The (101) surface of Mg7Sn [I4/mmm] (ending in half a plane of Sn over Mg) was studied in r²SCAN, where its surface energy equals 0.81 J/m². Sr3Al3N5 [P-1] was studied in r²SCAN (remark: without LO-TO splitting), where its highest zone-center phonon frequency equals 794 cm⁻¹. Bi2Ba4S [I4/mmm] (under 1.5 GPa pressure) was studied in LDA, where its calculated smallest direct gap equals 0.483 eV. Cr2AgYO8 [I-4] was studied in r2SCAN + SOC (remark: The undoped crystal's own electrons and holes change the coefficient by 10 μV/K or more up to 10¹⁸ per cm³ at 900 K, and the second set's often at heavier doping and lower temperature too. Those values hang on the gap, and on giving electrons and holes the same relaxation time. r2SCAN usually makes a gap too narrow. HSE06 gives these bands a gap of 2.37 eV; The holes are so heavy that they may hop rather than move in bands, which the calculation assumes), where its undoped carriers of each sign (900 K) equals 2.4e+17 per cm³. Within r2SCAN with HSE06 band edges, interstitial H in tetragonal SrSnO3 [I4/mcm] is found to have a transition level above valence band (+1/0) of 3.46 eV and a transition level below conduction band (+1/0) of 0.01 eV. Within r2SCAN+U, Fe2GeO5 [P-1] is found to have a formation energy of -1.75 eV per atom. Bi7Ca12Ge12SbO48 [R3] (spin-unpolarized) was studied in r2SCANh, where its calculated band gap equals 3.73 eV. IrRhTa2Ge2 [Pm] was studied in HSE, where its calculated least direct gap equals 1.62 eV, its calculated band gap with spin-orbit coupling equals 1.58 eV and its calculated least direct gap with spin-orbit coupling equals 1.58 eV. Within r2SCAN+rVV10, P4/nmm CuMnAs(100) on P-3m1 MgCl2(0001) (remark: this method failed a lab check: work of separation) is found to have a work of separation of 0.243 J/m². PbCo2H3P3O9 [Cm] was studied in r2SCAN+U, where its mean electron effective mass equals 24.00 electron masses. Within r²SCAN, AlCo2Sc [P4/mmm] is found to have a net magnetic moment of 0.00 μB per atom. Within MACE-MPA-0 (machine-learned potential), Ta3NaCs2O9 [P-3m1] is found to have a lowest optical phonon at the zone centre (negative if imaginary) of -189.1 cm⁻¹. Within r²SCAN, the (001) surface of La3Mn2N6 [I4/mmm] is found to have a surface energy of 0.85 J/m². Within HSE, SnAgPdZr [F-43m] is found to have a lowest optical phonon at the zone centre (negative if imaginary) of 96.44 cm⁻¹. a Pd(111) coating on Al2O3(0001) (corundum type) was studied in r2SCAN+rVV10 (remark: this method failed a lab check: a work of adhesion's change between two substrates), where its work of separation equals 1.31 J/m², its work of adhesion (at most twice the metal's surface energy) equals 1.31 J/m² and its contact angle equals 108 degrees. As measured, Pd on Al2O3 has a work of adhesion of 0.735 J/m² (liquid metal, at metal's melting point). Substitutional Co on the Y site in Y2C3O9 [I213] was studied in r2SCAN with HSE06 band edges (remark: further charges may be stable), where its unpaired electrons (charge +3) equals 3, its unpaired electrons (charge +2) equals 2, its unpaired electrons (charge +1) equals 1, its unpaired electrons (charge 0) equals 0.00, its unpaired electrons (charge -1) equals 3 and its unpaired electrons (charge -2) equals 2. Within PBE0, a C–F defect pair (C_O–F_i) in monoclinic ZrO2 [P21/c] (remark: C_O–F_i(+2) can rearrange into a lower defect; C_O–F_i can rearrange into a lower defect; F_i can rearrange into a lower defect) is found to have a binding energy (positive if they attract) (C_O(+3) + F_i(-1) → C_O–F_i(+2)) of 2.00 eV. the junction between InAs1−xSbx (x = 0.1875) and In0.3125Al0.6875As0.25Sb0.75, pseudomorphic on GaSb(001) was studied in HSE06 + SOC, where its electron barrier from the first layer into the second equals 1.226 eV, its hole barrier from the first layer into the second equals -0.045 eV, its calculated first layer's gap equals 0.111 eV and its calculated second layer's gap equals 1.292 eV. neighborite (MgNaF3) was studied in r2SCAN0, where its elastic constant C33 equals 134 GPa, its elastic constant C44 equals 43.5 GPa and its elastic constant C66 equals 50.3 GPa. the MoPt2Si3/GaAs(110) contact was studied in r2SCAN with HSE06 band edges (remark: this method failed its lab check), where its electron barrier equals 0.83 eV and its hole barrier equals 0.40 eV. W3Mo13 [Amm2] was studied in r²SCAN, where its calculated band gap with spin-orbit coupling equals 0.00 eV. Within Stillinger-Weber (force field), Cd2Zn2SSe2Te [Cm] is found to have a volume of 25.7 Å³ per atom. Mn2LuGe2 [Fmmm] was studied in GGA-PBEsol, where its density of states within about 0.4 eV of the Fermi level equals 0.565 states/eV per atom, its spin polarisation near the Fermi level equals -9.73 % and its largest spin moment on one atom equals 1.964 μB. Experiment gives Mn2LuGe2 (I4/mmm) an ordered moment of 2.32 μB (polycrystal, for Mn, 2 K, neutron powder diffraction). SnCsI3 [Pnma] was studied in r²SCAN (remark: it relaxed far from the starting structure), where its calculated least direct gap equals 0.85 eV. Within r²SCAN, Au4TiZr [P4/mmm] is found to have an elastic constant (C11) of 175 GPa, an elastic constant (C12) of 164 GPa, an elastic constant (C13) of 120 GPa, an elastic constant (C33) of 274 GPa, an elastic constant (C44) of 68.3 GPa and an elastic constant (C66) of 106 GPa. Ni7Sc [P-6m2] was studied in r²SCAN, where its absorption of a small sphere in water (400 to 700 nm) equals 17 μm²/μm³ and its absorption of a small sphere in water (700 to 1350 nm) equals 3.9 μm²/μm³. Au4ZrMg [C2/m] was studied in r²SCAN, where its states at Fermi level with spin-orbit coupling equals 0.34 per eV per atom. Within r2SCAN+rVV10, In2Ba4Te2S5 [P4/mbm] is found to have a gap slope with pressure of -14.9 meV/GPa, a calculated gap slope with log volume of 0.57 eV, a calculated least direct gap slope with log volume of 0.70 eV and a hydrostatic bulk modulus of 38.5 GPa. Ti2MgO4 spinel [Fd-3m] (+2% axial strain in the [001] direction) was studied in r2SCAN+rVV10, where its calculated band gap equals 0.00 eV. cubic ZnSe(110) covered by orthorhombic Sc2Se3(001) was studied in r2SCAN+rVV10, where its work of separation equals 0.96 J/m², its shortest distance across equals 2.45 Å and its interface dipole equals -0.38 eV. The (110) facet of InNa2 [C2221] (terminated by Na over Na and Na) was studied in r²SCAN, where its tensile surface stress averaged over directions equals 0.3 N/m. C15 Ir2Ho was studied in r²SCAN, where its absorption of a small sphere in water (400 to 700 nm) equals 11 μm²/μm³ and its absorption of a small sphere in water (700 to 1350 nm) equals 3.2 μm²/μm³.